First-principles data

| Compound | Space group | Method | C_p(300 K) from r2SCAN [J/(mol K)] | observed |
|---|---|---|---|---|
| CaIrSi3 | I4mm | r2SCAN, quasi-harmonic to first order, at constant pressure, with the electrons' part, if any | 115.0 | - |
| Ga2ZnSiAs4 | I-42m | r2SCAN+rVV10, quasi-harmonic to first order, at constant pressure, with the electrons' part, if any | 183.2 | - |
| Mg2Cu3SbO6 | R-3c | r2SCAN, quasi-harmonic to first order, at constant pressure, with the electrons' part, if any | 230 | - |
| wurtzite MgTe | - | r2SCAN+rVV10, quasi-harmonic to first order, at constant pressure, with the electrons' part, if any | 47.0 | - |
| rock-salt BaO | Fm-3m | r2SCAN, quasi-harmonic to first order, at constant pressure, with the electrons' part, if any | 48.2 | heat capacity 47.4 J/(mol K) (298.15 K) |
| TiNiTe2 | P-3m1 | r2SCAN, quasi-harmonic to first order, at constant pressure, with the electrons' part, if any | 100.0 | - |
| Nd2Co2In | Cmmm | r2SCAN, quasi-harmonic to first order, at constant pressure, with the electrons' part, if any | 124.0 | - |
| rock-salt CaO | Fm-3m | r2SCAN, quasi-harmonic to first order, at constant pressure, with the electrons' part, if any | 42.8 | heat capacity 42 J/(mol K) (298.15 K, evaluated compilation) |
| zinc-blende Ge0.5Si0.5 | - | r2SCAN, quasi-harmonic to first order, at constant pressure, with the electrons' part, if any | 21.5 | - |
| rock-salt MnN | - | r2SCAN, quasi-harmonic to first order, at constant pressure, with the electrons' part, if any | 41.6 | - |
| Ga7Fe16Sc6Si | Fm-3m | r2SCAN, quasi-harmonic to first order, at constant pressure, with the electrons' part, if any | 720 | - |
| CoO2 | Pbcn | r2SCAN, quasi-harmonic to first order, at constant pressure, with the electrons' part, if any | 51.3 | - |
| Ta7GdO19 | P-6c2 | r2SCAN, quasi-harmonic to first order, at constant pressure, with the electrons' part, if any | 508 | - |
| GaSiO3 | P-31m | r2SCAN, quasi-harmonic to first order, at constant pressure, with the electrons' part, if any | 80.5 | - |
| PbHf2C MAX phase | - | r2SCAN, quasi-harmonic to first order, at constant pressure, with the electrons' part, if any | 88.8 | - |
| Y2CdN | Cmcm | r2SCAN, quasi-harmonic to first order, at constant pressure, with the electrons' part, if any | 94.0 | - |
| ZnSb4O9 | P2/c | r2SCAN, quasi-harmonic to first order, at constant pressure, with the electrons' part, if any | 272 | - |
| benitoite-type ZrBaSi3O9 | - | r2SCAN, quasi-harmonic to first order, at constant pressure, with the electrons' part, if any | 232 | - |
| pyrochlore La2Hf2O7 | Fd-3m | r2SCAN, quasi-harmonic to first order, at constant pressure, with the electrons' part, if any | 227 | heat capacity 229.4 J/(mol K) (298.15 K, adiabatic calorimetry) |
| kesterite-type ZnAg2GeS4 | - | r2SCAN, quasi-harmonic to first order, at constant pressure, with the electrons' part, if any | 183.2 | - |